[r2SCAN meta-GGA] CsLi2Sn2Ge2 (R-3m): volume = 26.9 Å³ per atom
[our DFT code (r2SCAN, Freysoldt)] 47%-Al AlGaN with Si doping of 10^19.1/cm³ at a growth temperature of 1300 °C and a relative chemical potential Δμ(N) of −1.1 eV: log₁₀ of the free-electron density n_e in cm⁻³ = 19.10, log₁₀(([V_cat]_free + [V_cat]_bound)/cm⁻³) = 15.47, thermodynamic supersaturation of the donor impurity = 0.0163 eV
[r2SCAN meta-GGA] BaAgO2 (P4/mmm): minimum plasma energy over polarizations = 0.41 eV, fraction of incident solar radiation absorbed by a flat surface = 55 %
[a learned potential, quasi-harmonic to first order, on a structure that the potential relaxed and DFT didn't] LaB2C4 (Cmmm): mean linear thermal expansivity at 300 K calculated with a machine-learned force field (MLFF) = 4.2 ppm/K, MLIP-predicted mean CLTE, 300 K to 1000 K = 5.4 ppm/K, mean Grüneisen constant at 300 K using a machine-learned force field = 0.90, thermal pressure coefficient αK_T at 300 K (MLIP) = 1.62 MPa/K, lattice thermal expansion coefficient (1/a)(da/dT) at 300 K with an ML potential = 1.2 ppm/K, MLIP-predicted axial thermal expansion coefficient α_b at 300 K = -0.2 ppm/K
[r2SCAN meta-GGA] IrAu (P-6m2): formation enthalpy = 0.45 eV/atom
[r2SCAN+rVV10] NdCo2Ru2B4 (P-4): volume = 11.5 Å³ per atom
[SevenNet-l3i5 (machine-learned potential)] WRuN (R3m): lowest ω_opt(Γ) (< 0 if imaginary) = -154.8 cm⁻¹
[DFT (PBE)] silicon dioxide (SiO2) (Immm): ρ = 1.46 g/cm^3, decomposition energy (negative if stable) = 100 meV/atom, cohesive energy E_c = 6.29 eV/atom [experiment: SiO2 (amorphous, fused quartz glass): density 2.2 g/cm³ (293 K); SiO2 (phase not stated): cohesive energy 1864.9 kJ/mol, or 6.4428 eV per atom (298 K)]
[r2SCAN meta-GGA] CsGaO2 (Cmc21): ρ = 4.54 g/cm^3, decomposition energy (negative if stable) = 18 meV/atom, cohesive energy E_c = 4.28 eV/atom
[DFT (PBEsol)] RhIrBiSb (P3m1): ρ = 13.00 g/cm^3, Fermi-level density of states = 0.56 per eV per atom
[r2SCAN+D3(BJ)] arsenic (As) (Cmce), atomically thin sheet, 2-layer-thick film: calculated direct band gap = 0.613 eV [experiment: bulk As (black arsenic, Cmce): band gap 0.3 eV (direct, bulk)]
[DFT (PBEsol)] TaGe3 (I4/mmm): ρ = 9.869 g/cm^3, mean nearest-neighbour (NN) spacing = 2.721 Å, a-axis length = 3.849 Å, length of lattice vector c = 9.062 Å, mean distance between the germanium site and the 12 closest atoms = 2.889 Å
[optB86b-vdW] Ta2CSe2 (R-3m): ρ = 10.21 g/cm^3, decomposition energy (negative if stable) = 46 meV/atom, Fermi-level density of states = 0.14 per eV per atom
[at 0 K, r2SCAN] BN (P-6m2): largest component of the clamped Pockels tensor = 4.51 pm/V, max. n³r^S = 37.0 pm/V, maximum clamped electro-optic figure of merit n³r/ε (ε along the field) = 6.65 pm/V
[spin-polarised G₀W₀@r2SCAN] breathing pyrochlore LiGaCr4O8: r²SCAN-based G₀W₀ offset of the lowest unoccupied d level above the conduction band edge = 0.00 eV
[r2SCAN meta-GGA] zinc germanium nitride (ZnGeN2) (I-42d): ρ = 6.09 g/cm^3, decomposition energy (negative if stable) = 6 meV/atom, cohesive energy E_c = 4.06 eV/atom
[r2SCAN meta-GGA] MgSc (Pm-3m), same cell size and shape as MgLa: resistivity ρ at 300 K = 38.8 micro-ohm cm
[AM05] hcp scandium (P6_3/mmc): volume = 23.9 Å³ per atom [experiment: volume 24.97 Å³/atom (diffraction)]
[DFT (PBEsol)] TiTaWAl5 (P4/mmm): volume = 15.6 Å³ per atom
[r2SCAN+U] Na3Fe2O5 (P-1): ρ = 4.04 g/cm^3
[DFT (PBEsol)] magnesium cyanamide (MgCN2) (R-3m) (remark: doubtful): mean linear expansion coefficient α at 300 K = 10.70 ppm/K, c-axis coefficient of thermal expansion (CTE) at 300 K = 2.620 ppm/K, Grüneisen coefficient at a temperature of 300 K = 1.213
[r2SCAN, of the electrons alone] scheelite-type lithium scandium tetrafluoride: index of refraction = 1.561, birefringence Δn = 0.031
[VASP (PBE+U)] phosphorus in Al15Ga21N36: energy of the defect level above the VB edge = 0.2442 eV, log₁₀ of the hole capture coefficient C_p = -6.50 cm³/s, DLTS peak temperature T_m = 120 K, E_PL = 3.62 eV
[PET-OMAD-S (machine-learned potential)] RuCuTi2 (P4/mmm): lowest ω_opt(Γ) (< 0 if imaginary) = 136.7 cm⁻¹